DFT results

* calcium platinum tin oxide (Ca2PtSnO6) [No. 14], Sb_Sn: HSE transition level above valence band (+1/0) 2.30 eV, transition level below conduction band (+1/0) 0.45 eV
* B1 magnesium oxide, (Ga_Mg + B_Mg) complex: PBE0 (remark: B_Mg–Ga_Mg(-3) has rearranged away from the named sites; the host may rearrange around B_Mg–Ga_Mg(-3); some electrons of B_Mg–Ga_Mg(-3) may be the host's own; some electrons of B_Mg(-2) may be the host's own) binding energy (positive if they attract) (B_Mg(-2) + Ga_Mg(-1) → B_Mg–Ga_Mg(-3)) 1.59 eV
* Sr2PdGa3 [P6/mmm]: r²SCAN volume 26 Å³ per atom
* sodium niobium boride (NaNbB4) [No. 191]: r²SCAN mean Bader charge (Na) 0.81 e, mean Bader charge (Nb) 1.54 e, mean Bader charge (B) -0.59 e
* cesium neodymium silver telluride (CsNd2Ag3Te5) [No. 63]: r²SCAN+rVV10 hole mass (along a) 0.19 m_e, hole mass (along c) 0.62 m_e, hole mass (along b) 1.3 m_e
* CaCuFTe [No. 129]: HSE theoretical least direct gap 2.74 eV, theoretical band gap with spin-orbit coupling 2.52 eV, theoretical least direct gap with spin-orbit coupling 2.52 eV
* C4H16Cl4CuN6 [No. 15]: r²SCAN+rVV10 magnetic moment 0.0 μB per atom
* NiSeO3 (nickel selenite) [No. 62], absolute temperature 600 K: r²SCAN+U lattice thermal conductivity (a) 3.4 W/(m K), lattice thermal conductivity (b) 3.8 W/(m K), lattice thermal conductivity (c) 3.5 W/(m K)
* Hf-Zn compound HfZn5 [No. 65]: HISS volume 16 Å³ per atom
* P2PdS6 [No. 5], nanosheet, thickness of 3 layers: rev-vdW-DF2 surface ionization energy 6.3 eV
* Ga2AlB2N5 [Imm2], +3.6% shear strain between [010] and [001]: r²SCAN (remark: doubtful) electron effective mass 0.44 electron masses
* U4Zr5C9 [C2/m]: r²SCAN magnetic moment 0.0 μB per atom
* AlNNd2O3 [No. 107]: HSE theoretical band gap 2.1 eV
* Co-Pt-Ni compound Co5Pt4Ni [No. 156]: EAM (force field) shear modulus (Hill average) 59.24 GPa, Young's modulus (Hill average) 162.5 GPa, elastic constant C11 295.7 GPa, elastic constant C12 191.5 GPa, elastic constant C13 156.0 GPa, elastic constant C33 296.0 GPa
* HO12P4Tb [No. 14]: r²SCAN (remark: 4f levels left out) energy above hull 0.0 meV/atom, density 3.41 g/cm³
* LiS [P63/mmc]: r²SCAN+D3(BJ) volume 16 Å³ per atom
* zirconium beryllium silicide (ZrBeSi) [No. 194], mobile electrons: r²SCAN + SOC (remark: The undoped crystal's own electrons and holes change the coefficient by 10 μV/K or more up to 10²¹ per cm³ at 300 K, up to 10²¹ at 600 K and up to 10²¹ at 900 K, and the second set's often at heavier doping and lower temperature too. Those values hang on the overlap, and on giving electrons and holes the same relaxation time. HSE06 gives these bands no gap) Seebeck coefficient at 900 K (doping 1e+18 per cm³) -15 μV/K, Seebeck coefficient at 900 K (doping 1e+19 per cm³) -16 μV/K, Seebeck coefficient at 900 K (doping 1e+20 per cm³) -20 μV/K, Seebeck coefficient at 900 K (doping 1e+21 per cm³) -48 μV/K
* sodium cobalt protactinium oxide (NaCoPaO4) [No. 74]: r²SCAN+U distance to the next valence band of its spin 0.00 eV
* SrTe (strontium telluride) [No. 194], under 6 GPa pressure: r²SCAN theoretical band gap 2.0 eV; vs measured: SrTe (Fm-3m) at ambient pressure: smallest direct gap = 3.6 eV (optical spectroscopy)
* C4H17B11 [No. 11]: r²SCAN+rVV10 formation energy -0.1 eV per atom
* barium oxide (Ba5O4) [No. 87]: r²SCAN+rVV10 plasma frequency 2.90 eV, rms Fermi velocity 4.92 ×10⁵ m/s, resistivity times mean free path 29.6 ×10⁻¹⁶ Ω m², lowest plasma frequency 2.10 eV, highest plasma frequency 4.04 eV, resistivity times mean free path along best axis 16.1 ×10⁻¹⁶ Ω m²
* CrO5P [No. 2]: r²SCAN+U shifted to the HSE06 gap refractive index at 589 nm (at 11° from b) 2.03, refractive index at 589 nm (at 21° from a) 2.05, refractive index at 589 nm (at 39° from c) 2.13
* Rb2TiSi3O9 [P63/m]: r²SCAN bulk modulus 80 GPa
* Ti-Ta-Mo compound TiTa2Mo5 [No. 139], ε_[110] = -0.8%, uniaxial: GGA-PBEsol volume 16 Å³ per atom
* lutetium germanide (Lu5Ge3) [No. 193]: r²SCAN width of the hyperbolic range of photon energy 0.00 eV, chroma C* 1, lightness L* 75, redness a* 1, yellowness b* 1, least plasma energy over polarisations 1.99 eV
* GdVO4 [I41/a], at 300 K: r²SCAN lattice thermal conductivity (a) 6.7 W/(m K), lattice thermal conductivity (b) 6.7 W/(m K), lattice thermal conductivity (c) 5.3 W/(m K); vs measured: GdVO4 (I41/amd): thermal conductivity = 8.5 W/(m K) (in the basal plane, 295 K, quasi-one-dimensional flash method), thermal conductivity = 12.3 W/(m K) (along c, 300 K, steady-state longitudinal heat flow)
* Eu2SiO4 (europium orthosilicate) [No. 14]: r²SCAN shifted to the HSE06 gap refractive index at long wavelengths 1.95, electronic permittivity 3.79, refractive index at 589 nm 2.03, birefringence at long wavelengths 0.030, birefringence at 589 nm 0.043, onset of direct absorption at 1 per μm 2.96 eV; vs measured: refractive index = 1.893 (at 589 nm, middle principal value, 295 K, interference microscopy on immersed wedges)
* C2H7ClN4O4S [P-1]: r²SCAN+rVV10 energy above hull 502 meV/atom, cohesive energy 3.79 eV/atom, density 1.88 g/cm³
* magnesium beryllium tin arsenide (MgBeSn2As4) [No. 82], mobile electrons: HSE06 + SOC highest power factor over relaxation time (300 K) 7.9 ×10¹⁰ W/(m K² s), highest power factor over relaxation time (600 K) 30 ×10¹⁰ W/(m K² s), highest power factor over relaxation time (900 K) 59 ×10¹⁰ W/(m K² s)
* Mg-Ni-In compound Mg8NiIn5 [No. 82]: r²SCAN mean Bader charge (Mg) 1.41 e, mean Bader charge (Ni) -4.06 e, mean Bader charge (In) -1.44 e
* La-Ir-Zn compound La2Ir2Zn [No. 71]: r²SCAN volume 22 Å³ per atom
* V-Pt-Ga compound VPtGa [No. 65]: r²SCAN field gradient Vzz (Ga) -0.43 ×10²¹ V/m², field gradient's asymmetry (Ga) 0.99, quadrupole coupling size (Ga) 1.77 MHz, highest NQR line (Ga) 1.02 MHz